{"compound": "α-PbO2-type germania", "system": "+5.4% shear strain between [001] and [010]", "method": "HSE06", "computed smallest direct gap [eV]": 4.098, "energy relative to the unstrained cell [meV/atom]": 11.56, "shear stress [GPa]": 7.513, "observed": "unstrained GeO2 (rutile, P42/mnm): band gap 4.6 eV"}
{"compound": "triclinic NS₂O", "space_group": "No. 2", "system": "at 6 GPa", "method": "vdW-DF-cx", "computed smallest direct gap [eV]": 1.964}
{"compound": "hexagonal ordered Si₀.₅Ge₀.₅", "space_group": "No. 186", "method": "QSGW", "computed smallest direct gap [eV]": 1.663}
{"compound": "monoclinic BaGeAs₂O₈", "space_group": "No. 12", "system": "+1.6% biaxial strain in the (001) plane", "method": "LAK", "computed smallest direct gap [eV]": 3.709}
{"compound": "FeGe2", "space_group": "P42/mnm", "method": "HISS", "computed smallest direct gap [eV]": 1.518, "hole mass (harmonic mean over directions) [m_e]": 0.201}
{"compound": "monoclinic PbCd₂Te₃", "space_group": "No. 9", "method": "HSE06", "computed smallest direct gap [eV]": 2.152}
{"compound": "rhombohedral ZnGeN₂ (zinc germanium nitride)", "space_group": "No. 166", "method": "DD-r²SCANH", "computed smallest direct gap [eV]": 2.379, "observed": "ZnGeN2 (Pna21): band gap 3.42 eV (powder)"}
{"compound": "trigonal RaCd₂Sb₂ (101̄1) surface", "space_group": "No. 164", "system": "11.1 Å film", "method": "HISS+SOC", "computed smallest direct gap [eV]": 1.322}
{"compound": "trigonal ordered In₀.₅Al₀.₅As", "space_group": "No. 156", "system": "-3% biaxial strain in the (11-20) plane", "method": "TASK", "computed smallest direct gap [eV]": 1.830}
{"compound": "rhombohedral LuAgSSe", "space_group": "No. 166", "method": "HISS", "computed smallest direct gap [eV]": 2.840}
{"compound": "SiP", "space_group": "R-3m", "method": "sX-LDA", "computed smallest direct gap [eV]": 2.324, "observed": "SiP (Cmc21): band gap 1.71 eV"}
{"compound": "trigonal MgHg₂S₃", "space_group": "No. 156", "method": "CAM-B3LYP", "computed smallest direct gap [eV]": 3.489, "shear modulus (Hill average) [GPa]": 21.12, "Young's modulus (Hill average) [GPa]": 56.81, "elastic constant C11 [GPa]": 90.66, "elastic constant C12 [GPa]": 50.33, "elastic constant C13 [GPa]": 41.78}
{"compound": "orpiment (arsenic(III) sulfide)", "method": "evGW0@r²SCAN", "computed smallest direct gap [eV]": 3.199, "observed": "As2S3 (phase not stated): smallest direct gap 2.9 eV (single crystal, 10 K, strong direct-transition edge, optical absorption)"}
{"compound": "rhombohedral ordered Sc₀.₂₅Al₀.₇₅N", "space_group": "No. 160", "system": "-2.25% biaxial strain in the (11-20) plane, other dimensions held", "method": "PBEsol", "computed smallest direct gap [eV]": 3.146}
{"compound": "tetragonal Mg₂CdZnS₄", "space_group": "No. 115", "method": "TM", "computed smallest direct gap [eV]": 2.484}
{"compound": "defect stannite zinc gallium selenide", "space_group": "No. 121", "method": "LDA", "computed smallest direct gap [eV]": 0.946, "observed": "band gap 2.44 eV (defective stannite, single crystal, 0 K, temperature-dependent optical absorption)"}
{"compound": "rhombohedral In₃Ga₂AsSb₄", "space_group": "No. 160", "system": "-0.75% uniaxial strain along [0001]", "method": "HISS+SOC", "computed smallest direct gap [eV]": 0.244, "energy relative to the unstrained cell [meV/atom]": 0.551, "uniaxial stress, positive in tension [GPa]": -0.786}
{"compound": "tetragonal Ba₃ZnP₂O", "space_group": "No. 123", "system": "at 4.5 GPa", "method": "r2SCAN", "computed smallest direct gap [eV]": 0.637}
{"compound": "Cd2SeTe", "space_group": "I-42d", "method": "r²SCAN+SOC", "computed smallest direct gap [eV]": 0.856}
{"compound": "tetragonal AlNbO₄ (aluminium niobate)", "space_group": "No. 119", "method": "HSE06", "computed smallest direct gap [eV]": 3.334}
{"compound": "rhombohedral Sn₄SO₇", "space_group": "No. 146", "system": "+4.5% shear strain between [0001] and [1-100]", "method": "mBJ", "computed smallest direct gap [eV]": 1.546}
{"compound": "Sn3GeSi10", "space_group": "R3m", "method": "HSE06", "computed smallest direct gap [eV]": 0.701}
{"compound": "monoclinic CsRbSn₂O₃", "space_group": "No. 5", "system": "on the lattice of CsKSn2O3", "method": "HSE06", "computed smallest direct gap [eV]": 2.111}
{"compound": "monoclinic Pt₂PN₃", "space_group": "No. 4", "method": "HSE06", "computed smallest direct gap [eV]": 1.242}
{"compound": "cubic TiFeCoGa", "space_group": "No. 216", "system": "on the lattice of TiFeCoAl", "method": "HSE06", "computed smallest direct gap [eV]": 1.033, "largest spin moment on one atom [μB]": 0.001}
{"compound": "chalcopyrite copper aluminum sulfide", "space_group": "No. 122", "method": "mBJ", "computed smallest direct gap [eV]": 2.532, "observed": "band gap 3.4 eV"}
{"compound": "hexagonal InGa₂As₃", "space_group": "No. 186", "system": "on the lattice of InGa2P3", "method": "r²SCAN0", "computed smallest direct gap [eV]": 2.150}
{"compound": "rhombohedral KPt₂Se₃", "space_group": "No. 166", "method": "r²SCANh", "computed smallest direct gap [eV]": 1.599}
{"compound": "monoclinic Cu₂HgHfS₃Se", "space_group": "No. 8", "method": "HSE06", "computed smallest direct gap [eV]": 1.714}
{"compound": "Rb2PdH2", "space_group": "I4/mmm", "system": "(001) surface, 12.7 Å film", "method": "GW (G0W0@r²SCAN)", "remark": "doubtful", "computed smallest direct gap [eV]": 2.594}
{"compound": "hexagonal RbAu (rubidium auride)", "space_group": "No. 187", "method": "r2SCAN", "computed smallest direct gap [eV]": 2.414}
{"compound": "trigonal GeBi₄Te₇", "space_group": "No. 164", "system": "-0.8% uniaxial strain along [11-20]", "method": "GW (G0W0@PBEsol)", "computed smallest direct gap [eV]": 0.808, "observed": "unstrained GeBi4Te7 (P-3m1): band gap 0.21 eV (powder, temperature dependence of resistivity in the intrinsic region)"}